Simulation summary

Formula & Space group & Case & Method & Result & measured \\
\hline
Fe$_5$CoNi & Cm & -1.5% isotropic strain within the (100) plane & r2SCAN & lattice constant a 9.216 angstrom; lattice constant b 2.799 angstrom; cell length c 6.244 angstrom; theoretical density 8.291 g/cc; nearest-neighbor distance averaged over all atoms 2.433 angstrom; smallest first-neighbour distance of nickel 2.446 angstrom & - \\
Mg4YSc3Ir2 & Amm2 & -2.25% biaxial strain in the (010) plane & r2SCAN & lattice constant a 4.394 angstrom; lattice constant b 4.613 angstrom; theoretical density 5.543 g/cc; nearest-neighbor distance averaged over all atoms 2.876 angstrom; smallest first-neighbour distance of scandium 2.691 angstrom; maximum first-shell Sc–neighbour separation r$_{max}$ 2.849 angstrom & - \\
NbSn$_2$PtS$_8$ & P2/m & - & r²SCAN+D3(BJ) & lattice constant a 5.742 angstrom; lattice constant b 7.156 angstrom; cell length c 6.313 angstrom; theoretical density 5.005 g/cc; nearest-neighbor distance averaged over all atoms 2.452 angstrom; conventional unit cell angle β 90.25 ° & - \\
ThSi2-type BaGe2 & I41/amd & - & BEEF-vdW & lattice constant a 4.840 angstrom; cell length c 15.003 angstrom & a = 4.769, c = 14.737 Å (diffraction) \\